Calculated properties

## tetragonal Hf2AgAu (space group P4mm)
r2SCAN results
electrons outside the atoms per formula unit: 0.12

## monoclinic BaCr(AsO4)2 (space group C2/m), 600 K
r2SCAN+U results
lattice thermal conductivity (a): 1.5 W/(m K)
lattice thermal conductivity (b): 2.1 W/(m K)
lattice thermal conductivity (c): 1.0 W/(m K)

## perovskite RbCoF3, structure from r2SCAN with a Hubbard U correction
PBEsol results
remark: on the structure from r²SCAN+U, of the electrons alone, at long wavelengths
refractive index: 1.83
birefringence: 0.000
experiment: refractive index = 1.504 (powder, at 589 nm, grain immersion)

## orthorhombic Nb3C2 (space group Fddd)
r2SCAN results
mean Bader basin volume (Nb): 14.3 Å³
mean Bader basin volume (C): 11.4 Å³

## rhombohedral SrLaAsSe (space group R3m), magnesium substituting for lanthanum (Mg_La)
r2SCAN+rVV10 with HSE06 band edges results
transition level above valence band (0/-1): 0.03 eV
transition level below conduction band (0/-1): 1.33 eV

## orthorhombic Ca2Zn2Sn (space group Cmmm)
r2SCAN results
states at the Fermi level per eV per atom of its element (Ca 3d): 0.41
states at the Fermi level per eV per atom of its element (Zn 3d): 0.005
states at the Fermi level per eV per atom of its element (Sn 5s): 0.038
states at the Fermi level per eV per atom of its element (Sn 5p): 0.33

## Sr2LuCrO6 (space group C2/m)
r2SCAN+U results
energy above hull: 92 meV/atom
density: 6.50 g/cm³

## tetragonal Ca2Ir3ZnGe4 (space group P-4m2)
r2SCAN results
electrons per atom (filled shells, Ge 4p): 3.1
band centre from the Fermi level (filled shells, Ge 4p): -3.83 eV